DFT results

- Ta2Sn4Pt2PSe15 [P3m1], well-separated dopants: r2SCAN+rVV10 (remark: doubtful: the reference from which the result counts may be unsound) pair association energy (negative favors association) 0.319 eV
- stannite CuZn2InS4 [I-42m], point defect V_Cu: HSE06 charge-state transition level (0/−1) referenced to the VBM 0.13 eV, charge-state transition level (0/−1) under the CBM 1.91 eV
- orthorhombic Sc2Mo3O12: HSE06 calculated E_g (direct) 5.25 eV
- Pd2AgAs [Cmcm]: r2SCAN worst-axis resistivity scaling figure of merit ρ_0 × λ 19.5 ×10⁻¹⁶ Ω m²
- θ-AlF3, at a temperature of 600 K: r2SCAN phonon thermal conductivity 3.3 W m-1 K-1, lattice thermal conductivity without isotope scattering 3.3 W m-1 K-1, lattice thermal conductivity at a grain size of 100 nm 3.2 W m-1 K-1, lattice contribution to the thermal diffusivity 1.0 mm²/s, isochoric volumetric heat capacity 3.26 MJ/(m³ K), mode-heat-capacity-weighted average anharmonic linewidth as a percentage of frequency 4.6
- β-Al1.25Ga0.75O3/β-Al1.5Ga0.5O3 heterojunction on a (−201) β-Al1.25Ga0.75O3 substrate: a dielectric-dependent hybrid + SOC (remark: this method failed a lab check: barrier for holes) valence band offset E_v(first layer) − E_v(second layer) 0.097 eV
- Ta2VB6 [P6/mmm]: r2SCAN absolute value of the nuclear quadrupole coupling constant of vanadium 1.51 MHz, highest pure quadrupole resonance frequency of vanadium 0.321 MHz
- Cs2KSn2Cl7 [I4/mmm]: r2SCAN + SOC valence-band spin splitting Δ_v 0.00 meV, VB spin-splitting coefficient α 0.00 eV Å, conduction-band spin splitting 0.00 meV, conduction band spin splitting parameter α_c 0.00 eV Å
- CuS2F [C2221], at a temperature of 300 K: r2SCAN+rVV10 50% thermal conductivity accumulation frequency 48 cm⁻¹, 90% thermal conductivity accumulation frequency 192 cm⁻¹
- CaCuAs [P63/mmc], at a temperature of 300 K: r2SCAN median MFP of heat-carrying phonons 24 nm, median speed of heat-carrying phonons 2.7 km/s, median relaxation time of heat-carrying phonons 7.6 ps
- Nb5Al3B [P63/mcm]: r2SCAN interband contribution to ε_2 at 0.5 eV 66, interband contribution to ε_2 at 0.75 eV 47, interband contribution to ε_2 at 1 eV 35, interband contribution to ε_2 at 1.25 eV 30, interband contribution to ε_2 at 1.5 eV 31, interband contribution to ε_2 at 2 eV 27
- Rh2ZnAl [Pmma]: r2SCAN absorption cross section per particle volume (C_abs/V) for a small sphere immersed in water, 400 to 700 nm 18 μm²/μm³, absorption cross section per particle volume (C_abs/V) for a small sphere immersed in water, 700 to 1350 nm 7.5 μm²/μm³
- Y2O2Te (105) surface [I4/mmm]: r2SCAN surface energy σ 0.8 J/m²
- La3Y5Se8 [R-3m]: r2SCAN+rVV10 real part of the relative permittivity at 633 nm -3.7, dielectric loss factor ε″ at 633 nm wavelength 3.0
- Mg4BiAsN6 [Cm]: r2SCAN (remark: doubtful) hole conductivity effective mass (directional harmonic mean) 1.476 mₑ
- Cs2LiTmBr6 [Fm-3m]: r2SCAN+rVV10 shifted to the HSE06 gap energy at which direct absorption first reaches 10 per micrometre 5.88 eV, α at 589 nm (direct transitions only) 0.00 per μm, ideal solar cell efficiency η (thickness L = 0.5 μm, direct absorption) 0.0 %
- NaCl-type HfC, Cr at infinite dilution: r2SCAN E_sol(Cr_Hf) 1.30 eV, Hf-site substitutional solution enthalpy of Cr at solute saturation 1.30 eV, relaxation volume of Cr on the Hf site -5.1 Å³, Cr_Hf–vacancy binding energy 0.66 eV
- Pd5Sb [C2/m]: r2SCAN rigidity modulus 41.8 GPa, Young's modulus (Y) 116 GPa, transverse contraction ratio 0.39, mass density 11.5 g/cm3, bulk modulus B 172 GPa, universal anisotropy index A^U 1.7
- FePt3 [I4/mmm], +0.75% biaxial strain parallel to (001): EAM (force field) strain energy per atom 1.111 meV/atom, mean in-plane stress (negative in compression) 1.687 GPa
- VBO3 [P21/m]: r2SCAN+U J_s 0.49 T [experiment: VBO3 (R-3c): net moment 0.362 μB/atom (from static magnetisation)]
- Ba2LuUO6 [Fm-3m]: r2SCAN+U minimum uranium–oxygen bond distance d_min 2.15 Å, minimum lutetium–oxygen bond distance d_min 2.19 Å, minimum barium–oxygen bond distance d_min 3.07 Å
- RbSnBr2Cl [I4/mcm], Mössbauer hyperfine parameters of 119Sn: r2SCAN+rVV10 δ_IS (Sn, rel. to CaSnO3 or SnO2) 4.14 mm/s, Mössbauer quadrupole splitting of tin -0.10 mm/s, V_zz(Sn) 1.22 ×10²¹ V/m², asymmetry parameter η of the Sn EFG tensor 0.00
- ordered Mg0.2Cd0.8S [R3m], point defect V_S (q = 0), 3a site (0, 0, 0.15), S-rich conditions: r2SCAN+rVV10 unrelaxed E_form 3.73 eV, net moment change 0.0 μB
- Li3MgHg2 [P-3m1]: r2SCAN ⟨V_Bader⟩(Li) 3.9 Å³, ⟨V_Bader⟩(Mg) 8.7 Å³, ⟨V_Bader⟩(Hg) 44.5 Å³
- ZrRuIrIn [F-43m]: r2SCAN interband contribution to ε_2 at 0.5 eV 18, interband contribution to ε_2 at 0.75 eV 19, interband contribution to ε_2 at 1 eV 25, interband contribution to ε_2 at 1.25 eV 29, interband contribution to ε_2 at 1.5 eV 32, interband contribution to ε_2 at 2 eV 23
- InAs0.75P0.25/InAs0.9375P0.0625 heterojunction on a (001) GaSb substrate: HSE06 + SOC conduction band offset E_c(second layer) − E_c(first layer) -0.091 eV, valence band offset E_v(first layer) − E_v(second layer) -0.041 eV, calculated bandgap of the first layer 0.435 eV, calculated bandgap of the second layer 0.303 eV
- Sc2Pt2Al [C2/c]: r2SCAN ω_p 3.09 eV, RMS Fermi velocity 3.48 ×10⁵ m/s, electrical resistivity times electron MFP 19.4 ×10⁻¹⁶ Ω m², minimum plasma energy ħω_p 2.20 eV, ω_p,max 3.82 eV, resistivity scaling figure of merit ρλ for the best axis 13.3 ×10⁻¹⁶ Ω m²
- Hf2N3H2 [P63/mmc]: r2SCAN+D4 (remark: the magnetic order is undecided) magnetic moment per atom 0.1 μB/atom
- BiP3O9 [P21/c]: r2SCAN elastic modulus c11 129 GPa, elastic modulus c12 24.2 GPa, elastic modulus c13 34.3 GPa, elastic modulus c22 130 GPa, elastic modulus c23 29.4 GPa, elastic modulus c33 130 GPa
- SrCa8As6 [R-3], point defect La_Ca, 6c site (0, 0, 0.33), most favorable growth conditions for this defect: r2SCAN+rVV10 with HSE06 band edges (remark: further charges may be stable) defect formation energy at the valence band maximum (q = +1) -0.86 eV
- VNi7 [P-6m2]: PBEsol atomic volume 11 Å3/atom
- Rb2CdSiO4 [C2221]: r2SCAN formation energy relative to the convex hull 0.0 meV/atom, cohesive energy E_c 4.52 eV/atom, mass density 4.75 g/cm3